Calculated properties

Compound, Space group, Case, Method, Result
Fm-3m LaMg3(111)/Pm-3m Sc3InN(100) stack, -, -, r²SCAN+rVV10, W_sep 1.89 J m⁻²; minimum distance across the interface d_min 2.62 angstrom; work function of the film minus that of the substrate -0.0898 eV
MgZr2Co2, Immm, -, DFT-r2SCAN, mean net atomic charge of Mg from Bader analysis 1.48 e; mean net atomic charge of Zr from Bader analysis 1.17 e; mean net atomic charge of Co from Bader analysis -1.90 e
AuSn2, Pbca, -, DFT-r2SCAN, per-atom electron population of the occupied Au(5d) states 9.6; occupied Au 5d band centre relative to EF -5.29 eV; per-atom electron population of the occupied Sn(5s) states 1.6; occupied Sn 5s band centre relative to EF -7.07 eV; per-atom electron population of the occupied Sn(5p) states 2.5; occupied Sn 5p band centre relative to EF -3.13 eV
P-6m2 WN(0001)/P6_322 BaAl2O4(0001) stack, -, -, r²SCAN+rVV10, minimum distance across the interface d_min 2.07 angstrom; interface dipole 2.26 eV
scandium(III) selenide (Sc2Se3), #71, -, DFT-r2SCAN, ∂Eg/∂p -65.5 meV/GPa; calculated band gap volume deformation potential 3.23 eV; calculated volume deformation potential of the minimum direct band gap -0.07 eV; bulk modulus 49.3 GPa
Ga2TeSe2, #109, pH: 7, "a Pourbaix diagram (r²SCAN, with tabulated energies of ions and oxides)", "aqueous decomposition free energy ΔG_pbx at 1.23 V and pH 7 3.56 eV/atom; fraction of atoms, not counting oxygen and hydrogen, that pass into solution or the gas phase at pH 7 and a potential of 1.23 V 40 %; Pilling–Bedworth ratio for the O-containing solids formed at pH 7 and 1.23 V 0.6"
tantalum palladium carbide Ta6PdC5, #194, -, DFT-r2SCAN, calculated band gap Eg 0.0 eV
La2IrPt3Al4 intermetallic, #115, -, DFT-r2SCAN, intraband plasma frequency Ωp 3.9 eV; Fermi-surface rms of the electron group velocity 0.41 ×10⁶ m/s; ħω_ln 11 meV; λ-weighted rms phonon frequency √⟨ω²⟩ 17 meV; λ⟨(ħω)²⟩ 190 meV²; energy below which phonons contribute 50% of the EPC constant λ 10 meV